Os$_2$ErK$_3$O$_9$ [P$\bar{3}$m1] by r2SCAN -> energy above hull 0.0 meV/atom, states at Fermi level 0.27 per eV per atom, unenhanced Sommerfeld coefficient 9.4 mJ/(mol K²), density 6.94 g/cm³, net moment without 4f moments 0.00 μB per formula unit, formation energy with spin-orbit coupling -1.931 eV/atom
NiSrLiF$_6$ [P$\bar{3}$1c] by r²SCAN+U -> vibrational entropy (50 K) 21.6 J/(mol K), vibrational entropy (100 K) 65.7 J/(mol K), vibrational entropy (200 K) 154.8 J/(mol K), vibrational entropy (298 K) 225.0 J/(mol K), vibrational entropy (600 K) 368.1 J/(mol K), vibrational entropy (1000 K) 479.7 J/(mol K)
Pb2VO4 [I4/mmm] by PBEsol+DMFT -> electronic heat capacity coefficient γ 36.652 mJ/(mol K²)
Pt$_6$Sr$_2$SiP [R$\bar{3}$m] by r2SCAN -> energy above hull 34 meV/atom, cohesive energy 5.48 eV/atom, states at Fermi level 0.35 per eV per atom, unenhanced Sommerfeld coefficient 8.1 mJ/(mol K²), density 11.81 g/cm³, formation energy with spin-orbit coupling -0.861 eV/atom
UMnBa$_3$S$_6$ [R$\bar{3}$c] by r²SCAN+rVV10 -> isochoric heat capacity (50 K) 89 J/(mol K), isochoric heat capacity (100 K) 179 J/(mol K), isochoric heat capacity (200 K) 242 J/(mol K), isochoric heat capacity (298 K) 258 J/(mol K), isochoric heat capacity (600 K) 271 J/(mol K), isochoric heat capacity (1000 K) 273 J/(mol K)
Pt$_3$CeB [P4mm] by r2SCAN -> energy above hull 0.0 meV/atom, cohesive energy 6.41 eV/atom, states at Fermi level 0.48 per eV per atom, unenhanced Sommerfeld coefficient 5.65 mJ/(mol K²), density 14.89 g/cm³, formation energy with spin-orbit coupling -0.936 eV/atom [lab value: Sommerfeld coefficient = 57 mJ/(mol K²) (from the heat capacity)]
RhNiCo$_2$Ru$_2$ [Pmm2] by PBEsol+DMFT -> electronic heat capacity coefficient γ 51.792 mJ/(mol K²)
Zn$_2$V$_3$N [P4$_1$32], double counting: fixed, bands: pbesol, kelvin: 600 by PBEsol+DMFT at 600 K with a fixed double counting -> magnetic ions' share of the states at the poorer edge of the gap by DMFT, taken as 0 if there is no gap or a wide band sets it 0.00 %, electronic heat capacity coefficient by DMFT 6 mJ/(mol K²)
melt-quenched amorphous SiO$_2$–ZnO (70 mol% SiO$_2$, 30 mol% ZnO) by r²SCAN+rVV10 (remark: a learned potential made the glass) -> vibrational entropy at 300 K 2.00 k_B per atom, zero-point energy 94.0 meV/atom
V$_5$Hf [Cmmm] by PBEsol+DMFT -> electronic heat capacity coefficient γ 37.308 mJ/(mol K²)
Al2O2(CO3) [P-1] by r²SCAN+rVV10, harmonic, at constant volume -> harmonic heat capacity at 298 K by r2SCAN 116.8 J/(mol K)
Ni$_2$PtCo$_2$(110) [I4/mmm], 7.3 Å thin film by PBEsol+DMFT -> electronic heat capacity coefficient γ 115.60 mJ/(mol K²)
TiYGe [P4/nmm] by PBEsol+DMFT -> electronic heat capacity coefficient γ 8.385 mJ/(mol K²)
Al$_3$Co$_2$Mn [P4/mmm] by r2SCAN -> isochoric heat capacity (50 K) 11.4 J/(mol K), isochoric heat capacity (100 K) 54.6 J/(mol K), isochoric heat capacity (200 K) 109.8 J/(mol K), isochoric heat capacity (298 K) 129.0 J/(mol K), isochoric heat capacity (600 K) 144.0 J/(mol K), isochoric heat capacity (1000 K) 147.6 J/(mol K)
La$_6$GeAs$_5$ [C2/m] by r²SCAN+rVV10 -> energy above hull 59 meV/atom, cohesive energy 5.36 eV/atom, states at Fermi level 0.60 per eV per atom, unenhanced Sommerfeld coefficient 16.9 mJ/(mol K²), density 6.00 g/cm³
AuNi$_2$La$_2$ [Cmmm], biaxial ε$_∥$ = -2.4%, (001) plane by PBEsol+DMFT -> electronic heat capacity coefficient γ 11.545 mJ/(mol K²)
Ni$_{13}$Ga$_9$ with 1 of 13 Ni atoms replaced by Ag by r2SCAN -> volume change on forming from the elements -14.2 %, heat of formation -0.325 eV/atom, energy above competing phases 0.038 eV/atom
La2Ag5Al3 [P-4m2] by r2SCAN -> energy above hull 72 meV/atom, cohesive energy 3.59 eV/atom, states at Fermi level 0.61 per eV per atom, unenhanced Sommerfeld coefficient 14.5 mJ/(mol K²), density 6.83 g/cm³
Mn$_3$N [P6$_3$22] by PBEsol+DMFT (remark: not the ground state) -> electronic heat capacity coefficient γ 40.52 mJ/(mol K²)
AlCu$_3$Sc$_4$ [P4/mmm] by r2SCAN -> energy above hull 23 meV/atom, cohesive energy 4.23 eV/atom, states at Fermi level 0.59 per eV per atom, unenhanced Sommerfeld coefficient 11.20 mJ/(mol K²), density 4.67 g/cm³
Cr3AlC [Pm-3m] by r2SCAN -> cohesive energy 4.36 eV/atom, states at Fermi level 0.39 per eV per atom, unenhanced Sommerfeld coefficient 4.60 mJ/(mol K²), density 5.28 g/cm³
Al$_4$Zn$_3$ [C2/m] by r2SCAN -> energy above hull 70 meV/atom, cohesive energy 2.61 eV/atom, states at Fermi level 0.35 per eV per atom, unenhanced Sommerfeld coefficient 5.67 mJ/(mol K²), density 4.58 g/cm³
monoclinic triiron tetraselenide (Fe3Se4) [C2/m] by r²SCAN+rVV10 -> vibrational entropy (50 K) 31.5 J/(mol K), vibrational entropy (100 K) 96.6 J/(mol K), vibrational entropy (200 K) 196.7 J/(mol K), vibrational entropy (298 K) 261.8 J/(mol K), vibrational entropy (600 K) 381.5 J/(mol K), vibrational entropy (1000 K) 469.7 J/(mol K) [lab value: standard entropy = 279.8 J/(mol K) (298.15 K, assessed value quoted in a review)]
ScTiMn4 [F-43m] by PBEsol+DMFT -> electronic heat capacity coefficient γ 40.626 mJ/(mol K²)